DFT results

| compound | symmetry | case | theory | remark | result | observed |
|---|---|---|---|---|---|---|
| TaMn4Ru | #216 | - | r2SCAN meta-GGA | - | m(Ta) 0.04 Bohr magnetons; m(Ru) 0.14 Bohr magnetons | - |
| CaPt5P2 | #71 | - | r2SCAN meta-GGA | - | average volume per atom 16.6 Å3/atom | - |
| Hf2ZnN | C2/m | - | HSE12s | - | density of states within about 0.4 eV of the Fermi energy 0.310 states/eV per atom | - |
| K2CeSe3 | #12 | - | r2SCAN+rVV10 | - | ⟨q_Bader⟩(K) 0.80 e; ⟨q_Bader⟩(Ce) 1.87 e; ⟨q_Bader⟩(Se) -1.15 e | - |
| CaSi | Cmcm | - | r2SCAN meta-GGA | - | main component Vzz of the EFG tensor at Si 2.87 ×10²¹ V/m²; asymmetry parameter of the electric field gradient at Si 0.76 | - |
| Hf2Si | - | (100) thin film, around 10 angstroms thick, outermost hafnium swapped out for zirconium | HSE06 hybrid DFT | - | workfunction 2.71 eV | - |
| amorphous gallium-antimony-tellurium-selenium (24 at.% Ga, 18 at.% Sb, 25 at.% Te and 33 at.% Se) | - | - | r2SCAN+rVV10 | a learned potential made the glass; this method failed its lab check; its conductivities tend to be low | thermal conductivity at 600 K from Allen-Feldman theory 0.161 W/(m·K) | - |
| Zn2Te3O8 | C2/c | - | r2SCAN+rVV10 | - | mass density 5.69 g/cm3; formation energy with respect to competing phases -13 meV atom⁻¹; cohesion energy 3.92 eV/atom | - |
| MgGeAs2(001) with a Ba2BiSbO6(01-12) overlayer | - | - | r2SCAN+rVV10 | - | d_min (film–substrate) 1.88 Å | - |
| Pmn21 Ag3PS4(100) on F-43m AlAs(110) | - | - | r2SCAN+rVV10 with HSE06 band edges | - | valence-band edge of Ag3PS4 above that of AlAs -1.01 eV; conduction-band edge of Ag3PS4 above that of AlAs -0.697 eV | - |
| CdSiO3 | P21/c | +2% uniaxial strain along [010], other dimensions held | HSEsol | - | computed minimum direct band gap 4.285 eV | unstrained CdSiO3 (P21/c): band gap 5.1 eV (powder, 10 K, synchrotron UV-VUV luminescence excitation edge) |
| TlInF2 | P4mm | - | r2SCAN+rVV10 shifted to the HSE06 gap | - | computed absorption onset relative to the band gap 0.76 eV; optical absorption edge at 10 μm⁻¹ (direct transitions only) 2.45 eV; α at 589 nm (direct transitions only) 6.8 per μm; ideal solar cell efficiency for a 0.5 μm thick absorber with direct absorption only 12.2 % | - |
| PrMn7O12 | C2/m | - | r2SCAN+U | - | Drude plasma frequency 2.22 eV; root mean square (RMS) electron velocity on the Fermi surface 3.74 ×10⁵ m/s; ρ0 × λ 40.7 ×10⁻¹⁶ Ω m²; minimum plasma energy ħω_p 1.90 eV; maximum plasma frequency 2.44 eV; figure of merit ρλ along the optimal transport axis 34.2 ×10⁻¹⁶ Ω m² | - |
| K3TeO3F3 | #146 | - | HSE06 hybrid DFT | - | computed energy gap 4.73 eV | - |
| Tl3La2NpSe6 | #12 | - | r2SCAN+rVV10 | - | average electron effective mass 1.40 mₑ | - |
| Sr2Ta2O7(010) with a RhTe(10-10) overlayer | - | - | r2SCAN+rVV10 | this method failed a lab check: work of separation | work of separation per unit area 0.39 J/m2 | - |
| LiAgCoCl6 | #15 | - | r2SCAN+U | - | net magnetization 0.00 μB per atom | - |
| Ag2Zn4Ga | #12 | - | r2SCAN meta-GGA | - | size of the Ga NMR quadrupolar coupling CQ 15.5 MHz; position of the highest-frequency peak in the gallium NQR spectrum 8.89 MHz | - |
| Na2Cu2NpS4 | #12 | - | r2SCAN meta-GGA | - | electron effective mass along b 2.3 mₑ; electron effective mass along a direction 3° from [100] 2.3 mₑ; electron effective mass at 3° from the normal to the ab plane 7.4 mₑ | - |
| Ca2Rh4GaGe3 | P-4m2 | - | r2SCAN meta-GGA | - | absorptive part of the interband relative permittivity at 3 eV 8.6; absorptive part of the interband relative permittivity at 5 eV 5.4 | - |
| Ca2IrPdN | #123 | - | r2SCAN meta-GGA | - | 11 component of the elastic stiffness tensor in Voigt notation 130 GPa; 12 component of the elastic stiffness tensor in Voigt notation 25.1 GPa; 13 component of the elastic stiffness tensor in Voigt notation 55.5 GPa; 33 component of the elastic stiffness tensor in Voigt notation 454 GPa; 44 component of the elastic stiffness tensor in Voigt notation 28.8 GPa; 66 component of the elastic stiffness tensor in Voigt notation 12.9 GPa | - |
| Sr3ScAl2O8 | #15 | - | r2SCAN meta-GGA | - | 300 K effective density of valence-band states NV 7.7e+19 cm⁻³; ΔE to next VB (same spin) 0.06 eV; separation of the valence-band edges of the two spin channels 0.03 eV | - |
| TiP2 | #62 | - | r2SCAN meta-GGA | - | absorptive part of the interband relative permittivity at 0.5 eV 40; absorptive part of the interband relative permittivity at 0.75 eV 26; absorptive part of the interband relative permittivity at 1 eV 20; absorptive part of the interband relative permittivity at 1.25 eV 21; absorptive part of the interband relative permittivity at 1.5 eV 21; absorptive part of the interband relative permittivity at 2 eV 20 | - |
| CuAs2O6 | #15 | (110) face, top layer O (out of AsO), then As (out of AsO) and 2 O, from the bulk band edges | HSE06 hybrid DFT | - | surface electron affinity (EA) 6.32 eV | - |
| Re(0001) in contact with CaSnO3(001) | - | - | r2SCAN+rVV10 | this method failed a lab check: a work of adhesion's change between two substrates | interface separation energy 2.46 J/m2; Wad (capped at 2γ_metal) 2.46 J/m2; contact angle 103 degrees | - |
| MoPt14Cu | P4/mmm | - | r2SCAN meta-GGA | - | product of resistivity and electron mean free path along the least favourable axis 11.7 ×10⁻¹⁶ Ω m² | - |
| In2TiO5 | Cmcm | - | r2SCAN meta-GGA | - | effective LO phonon energy ħω_LO 69 meV | - |
| Mg2InSbN4 | #31 | - | r2SCAN meta-GGA | without LO-TO splitting | highest-frequency Γ mode without LO–TO splitting 708 cm⁻¹ | - |
| NaAgTeSe3 | #11 | - | r2SCAN+rVV10 | - | ⟨q_Bader⟩(Na) 0.85 e; ⟨q_Bader⟩(Ag) 0.31 e; ⟨q_Bader⟩(Te) 0.92 e; ⟨q_Bader⟩(Se) -0.69 e | - |
| In2PbBr6 | #146 | Hg substitutional on In (Hg_In) (site 1 of 2), 1 in every 8 substituted | DFT-LDA | - | total spin magnetic moment of the cell 0.991 Bohr magnetons; largest local spin magnetic moment μ_spin 0.122 Bohr magnetons | - |
| W4Ge3 | #194 | - | r2SCAN meta-GGA | - | mass density 13.94 g/cm3; formation energy with respect to competing phases 338 meV atom⁻¹; cohesion energy 5.88 eV/atom; DOS(EF) 0.35 per eV per atom | - |
| Y6C2OSe3 | #12 | - | r2SCAN meta-GGA | - | real relative permittivity (n² − k²) at 633 nm 6.6; absorptive part ε2 of the complex permittivity for 633 nm light 3.9 | - |